rhombohedral Sb2Te3 (R-3m): calculated and measured properties

Highest zone-center phonon (calculated without LO-TO splitting). Calculations give 156 cm⁻¹ with PET-OMAD, harmonic, on a structure that the potential relaxed and DFT didn't, 173.9 cm⁻¹ with MACE-MPA-0+D3(BJ) (machine-learned potential), 165 cm⁻¹ with DFT (PBEsol), 178 cm⁻¹ with HSE06 hybrid DFT, 180 cm⁻¹ with PBE0, 171 cm⁻¹ with AM05, 161 cm⁻¹ with BEEF-vdW, 173 cm⁻¹ with r2SCAN+D3, 182 cm⁻¹ with r2SCAN0, 163 cm⁻¹ with optB86b-vdW, 171 cm⁻¹ with r2SCAN meta-GGA, 165 cm⁻¹ with vdW-DF-cx, 166.7 cm⁻¹ with DFT-LDA and 164 cm⁻¹ with DFT (PBE). In the lab it is 165 cm⁻¹ (rhombohedral, Raman spectroscopy).

Lattice constant a. Calculations give 4.27 Å with HSE06 hybrid DFT, 4.245 Å with DFT-LDA, 4.295 Å with SCAN, 4.28 Å with r2SCAN+D3(BJ), 4.305 Å with r2SCAN meta-GGA, 4.365 Å with BEEF-vdW, 4.406 Å with LAK, 4.268 Å with PBE0, 4.263 Å with r2SCAN0, 4.269 Å with DFT (PBEsol), 4.347 Å with optB88-vdW, 4.273 Å with PBE+D3, 4.236 Å with revPBE+D3 and 4.328 Å with DFT (PBE). Measurements give 4.268 Å (powder, XRD Rietveld refinement).

Heat capacity at 300 K. Calculations give 124.5 J/(K mol Sb2Te3) with r2SCAN+rVV10 and 124.5 J/(K mol Sb2Te3) with r2SCAN+rVV10, quasi-harmonic to first order, at constant pressure, with the electrons' part, if any. Experiment gives 30.767 cal/(mol K) (heat capacity, 298 K) and 120 J/(mol K) (heat capacity, single crystal, 300 K, relaxation calorimetry).

Grüneisen parameter at 300 K. Calculations give 1.03 with r2SCAN+rVV10, quasi-harmonic to first order and 1.04 with r2SCAN+rVV10. In the lab it is 2.3 (270 K) and 1.7 (polycrystal, 295 K, thermodynamic).

Static dielectric constant. Calculations give 145 with HSE06 hybrid DFT, 186 with HSEsol, 157 with r2SCAN+D3, 154 with r2SCAN+D4 and 145 with r2SCAN meta-GGA. In the lab it is 36.5 (trigonal, along c).

Band gap. Calculations give 0.26 eV with DFT (PBE), 0.00 eV with revPBE+D3, 0.31 eV with r2SCAN+D3, 0.44 eV with HSE06 hybrid DFT, 0.00 eV with DFT (PBEsol), 0.97 eV with r2SCAN0, on the r2SCAN+rVV10 structure, 0.50 eV with r2SCAN meta-GGA, 3.56 eV with LC-ωPBE, on the r2SCAN+rVV10 structure, 1.24 eV with PBE0, 0.23 eV with LAK, on the r2SCAN+rVV10 structure, 1.24 eV with r2SCAN0, 0.00 eV with DFT-LDA, 0.40 eV with GW (G₀W₀@HSE06) and 0.44 eV with HLE17, on the r2SCAN+rVV10 structure. In the lab it is 0.3 eV (tetradymite, 298 K), 0.2 eV (layered quintuple-layer structure, scanning tunneling spectroscopy), 0.28 eV and 0.26 eV (rhombohedral tetradymite-type, 4.2 K, tunnelling spectroscopy).

Electronic dielectric constant. Calculations give 37.6 with HSEsol, 36 with r2SCAN, on the r2SCAN+D4 structure, 39.24 with r2SCAN+D4 with independent particles and r2SCAN+D4's gap, 38.3 with r2SCAN+D3, 38.03 with an independent-particle absorption spectrum (r2SCAN+rVV10, shifted to G0W0's gap), by independent particles, 25.9 with HSE06 hybrid DFT, 38.1 with r2SCAN+rVV10 with independent particles and G0W0's gap, on the r2SCAN+rVV10 structure, 38.4 with r2SCAN+rVV10 shifted to the HSE06 gap, 30.4 with r2SCAN meta-GGA, 42.1 with r2SCAN+rVV10 with independent particles and r2SCAN+rVV10's gap, on the r2SCAN+rVV10 structure and 38.4 with r2SCAN+rVV10 with independent particles and HSE06's gap, on the r2SCAN+rVV10 structure. In the lab it is 32.5 (along c) and 51 (in the basal plane).

Bulk modulus. Calculations give 16.3 GPa with DFT (PBE), 37.4 GPa with DFT (PBEsol), 5.28 GPa with BEEF-vdW, Reuss's bound, as under hydrostatic pressure, 10.6 GPa with SCAN, Reuss's bound, as under hydrostatic pressure, 43.9 GPa with DFT-LDA, 35 GPa with optB86b-vdW, 16.3 GPa with SCAN, 10.6 GPa with PBE, Reuss's bound, as under hydrostatic pressure, 21.4 GPa with r2SCAN meta-GGA, 17.1 GPa with OFR2, Reuss's bound, as under hydrostatic pressure, 28.4 GPa with r2SCAN+rVV10, Reuss's bound, as under hydrostatic pressure, 38.8 GPa with vdW-DF-cx, 16.1 GPa with PBE0 and 31 GPa with r2SCAN+rVV10. In the lab it is 44.8 GPa (single crystal), 36.1 GPa (alpha, rhombohedral, powder, equation of state from earlier experiments), 30.2 GPa (powder, high-pressure X-ray diffraction) and 40 GPa (equation of state with B' = 4.0).

Debye temperature. Calculations give 167 K with optB88-vdW, 143 K with vdW-DF2, 131 K with DFT (PBE), 148 K with r2SCANh, 148 K with r2SCAN0, 204 K with DFT-LDA, 196 K with PBE+D3, 193 K with DFT (PBEsol), 132 K with PBE0, 183 K with HSEsol, 180 K with rVV10, 129 K with r2SCAN meta-GGA, 171 K with r2SCAN+D4 and 109 K with MS2. Measurements give 160 K, 157 K and 162 K.

Shear modulus. Calculations give 20.2 GPa with r2SCAN+D3, 12.2 GPa with DFT (PBE), 27.7 GPa with DFT-LDA, 20.3 GPa with rVV10, 22.8 GPa with vdW-DF3-opt2, 29.4 GPa with revPBE+D3, 10.3 GPa with PBE0, 20 GPa with r2SCAN+U+rVV10, 29.8 GPa with HSE06+D3, 12.9 GPa with r2SCANh, 24.5 GPa with DFT (PBEsol), 11.5 GPa with SCAN, 15 GPa with r2SCAN meta-GGA and 19 GPa with r2SCAN+D4. In the lab it is 18 GPa (polycrystal, 300 K, resonant ultrasound).